Calculated properties

Compound	Space group	Case	Theory	Remark	Result	experiment
LaRh2PtB	P4/mmm	-	r2SCAN	-	absorption of a small sphere in water (400 to 700 nm) 12 μm²/μm³; absorption of a small sphere in water (700 to 1350 nm) 2.8 μm²/μm³	-
K4Tl3ScO8	R-3m, no. 166	-	r2SCAN shifted to the HSE06 gap	-	refractive index at long wavelengths 2.05; electronic permittivity 4.22; refractive index at 589 nm 2.15; birefringence at long wavelengths 0.154; birefringence at 589 nm 0.187; onset of direct absorption at 1 per μm 2.92 eV	-
La3Rh4As4	Immm, no. 71	-	r2SCAN	-	absorption of a small sphere in water (400 to 700 nm) 13 μm²/μm³; absorption of a small sphere in water (700 to 1350 nm) 5.1 μm²/μm³	-
SrPdCuSi2	I-4m2	-	r2SCAN	-	shear modulus 51.9 GPa; Young's modulus 132 GPa; Poisson ratio 0.28; density 5.82 g/cm³; hydrostatic bulk modulus 98.3 GPa; universal anisotropy index 0.20	-
Hf4GaSi	P4/mcc, no. 124	-	r2SCAN	-	interband ε2 (0.5 eV) 54; interband ε2 (0.75 eV) 29; interband ε2 (1 eV) 24; interband ε2 (1.25 eV) 24; interband ε2 (1.5 eV) 19; interband ε2 (2 eV) 14	-
TaMoN	P4/nmm, no. 129	Li_Mo defect, on 1 of 8 sublattice sites	MS-PBEl	-	density of states within about 0.4 eV of the Fermi level 0.343 states/eV per atom	-
L12 FeNi3	Pm-3m, no. 221	-	vdW-DF2	-	isotropic shear modulus 70.3 GPa; isotropic Young's modulus 183 GPa; isotropic Poisson's ratio 0.305; elastic constant C11 220 GPa; elastic constant C12 125 GPa; elastic constant C13 125 GPa	C11 = 246 GPa (298 K), C12 = 153.8 GPa (rectangular parallelepiped resonance)
Cu2ZnSnTe3Se	Cm	-	r2SCAN+rVV10	-	bulk modulus 57 GPa	-
TiReSSe3	P3m1, no. 156	-	r2SCAN+rVV10	-	lowest optical phonon at the zone centre (negative if imaginary) 29.87 cm⁻¹	-
NaPu2Te3	Immm, no. 71	-	r2SCAN+rVV10	-	volume 32.5 Å³ per atom	-
Li2MgPd4Al	R-3m	-	r2SCAN	-	field gradient's asymmetry (Al) 0.00; quadrupole coupling size (Al) 0.990 MHz; highest NQR line (Al) 0.297 MHz	-
Ba2CuGa7	P-4m2, no. 115	-	r2SCAN	-	reflectance (450 nm) 55 %; reflectance (550 nm) 58 %; reflectance (633 nm) 59 %; reflectance (650 nm) 58 %	-
Cu3GeO4	Pmn21, no. 31	-	r2SCAN	-	elastic constant (C11) 256 GPa; elastic constant (C12) 111 GPa; elastic constant (C13) 53.5 GPa; elastic constant (C22) 203 GPa; elastic constant (C23) 53.1 GPa; elastic constant (C33) 98.2 GPa	-
LiAlO2	P63/mmc	at 4 GPa	HSE06	-	mean electron effective mass 0.51 electron masses	-
film of MnPt(101) on BaGeO3(001)	-	-	r2SCAN+rVV10 with HSE06 band edges	this method failed a lab check: a barrier's change between two metals on one substrate	electron barrier 0.306 eV; hole barrier 5.20 eV	-
amorphous SiAsSe (atomic ratio Si:As:Se = 16:22:62)	-	-	r2SCAN+rVV10	a learned potential made the glass	density 3.83 g/cm³	-
GdNi5	P6/mmm, no. 191	-	r2SCAN	-	plasma frequency 4.35 eV; rms Fermi velocity 3.70 ×10⁵ m/s; resistivity times mean free path 10.9 ×10⁻¹⁶ Ω m²; lowest plasma frequency 4.13 eV; highest plasma frequency 4.76 eV; resistivity times mean free path along best axis 8.80 ×10⁻¹⁶ Ω m²	-
Ga2AlNAs2	P3m1, no. 156	-	PET-OMAD-S (machine-learned potential)	-	volume 18.8 Å³ per atom	-
Sc4C3	I-43d, no. 220	C_i defect	r2SCAN with HSE06 band edges	further charges may be stable	emission width at 300 K (electron capture at charge -1) 0.29 eV	-
CuPdAsS2	Cmc21, no. 36	-	r2SCAN	-	electrons per atom (filled shells, Cu 3d) 9.6; band centre from the Fermi level (filled shells, Cu 3d) -2.42 eV; electrons per atom (filled shells, Pd 4d) 8.9; band centre from the Fermi level (filled shells, Pd 4d) -4.24 eV; electrons per atom (filled shells, As 4s) 1.7; band centre from the Fermi level (filled shells, As 4s) -11.48 eV	-
NiAgZn4	C2/m, no. 12	-	r2SCAN	-	plasma frequency 7.02 eV; rms Fermi velocity 9.67 ×10⁵ m/s; resistivity times mean free path 9.91 ×10⁻¹⁶ Ω m²; lowest plasma frequency 6.45 eV; highest plasma frequency 7.54 eV; resistivity times mean free path along best axis 9.11 ×10⁻¹⁶ Ω m²	-
MgMnPt2	Pmmm, no. 47	-	LDA	-	calculated band gap 0.00 eV	-
Mn3Fe2O8	C2/m, no. 12	-	HSE06	-	sizes of the largest moments within atomic spheres (Fe) 3.47 μB; sizes of the largest moments within atomic spheres (Mn) 2.70 μB; sizes of the largest moments within atomic spheres (O) 0.10 μB	-
Pd2Si3	P63/mmc, no. 194	under uniaxial strain of +2.4% in the [0001] direction, other dimensions fixed	r2SCAN	-	density of states within about 0.2 eV of the Fermi level 0.269 states/eV per atom; energy relative to the unstrained cell 6.447 meV/atom; uniaxial stress, positive in tension 5.181 GPa	-
β-NaFeO2	-	evaluated at temperature T = 600 K	r2SCAN+U	-	lattice thermal conductivity 3.9 W/(m K); isotopically pure lattice thermal conductivity 3.9 W/(m K); lattice thermal conductivity in 100 nm grains 3.1 W/(m K); lattice thermal diffusivity 1.4 mm²/s; isochoric heat capacity 2.85 MJ/(m³ K); heat capacity weighted anharmonic linewidth percent of frequency 4.4	-
CaLa5	P4/mmm	(110) surface, 10.3 Å film	HSE06	-	density of states within about 0.2 eV of the Fermi level 1.271 states/eV per atom	-
WPt2	Immm	-	PBEsol	-	mean energy of a set of vacancies 2.17 eV	-
Cu2Cr3SbS8	R-3m, no. 166	-	PBEsol+DMFT at 600 K with a fixed double counting	-	magnetic ions' share of the states at the poorer edge of the gap by DMFT, taken as 0 if there is no gap or a wide band sets it 0.00 %	-
BaTa2O6	Pbam	at 300 K	r2SCAN	-	lattice thermal conductivity 4.6 W/(m K); isotopically pure lattice thermal conductivity 4.6 W/(m K); lattice thermal conductivity in 100 nm grains 3.9 W/(m K); lattice thermal diffusivity 2.0 mm²/s; isochoric heat capacity 2.32 MJ/(m³ K); heat capacity weighted anharmonic linewidth percent of frequency 2.8	-
CaIr	P63/mmc, no. 194	-	r2SCAN	-	plasma frequency 5.83 eV; rms Fermi velocity 10.9 ×10⁵ m/s; resistivity times mean free path 16.4 ×10⁻¹⁶ Ω m²; lowest plasma frequency 1.90 eV; highest plasma frequency 9.74 eV; resistivity times mean free path along best axis 6.14 ×10⁻¹⁶ Ω m²	-
CaH4C4O6	C2221, no. 20	evaluated at temperature T = 300 K	r2SCAN	-	cubic forces at classical thermal displacements percent of harmonic 13	-
MgNiGe2O6	C2/c, no. 15	-	HSE06	-	electronic permittivity 3.40; refractive index 1.84; birefringence 0.039; reflectance below the gap 0.088; electronic polarisability 11.5 Å³ per formula unit	-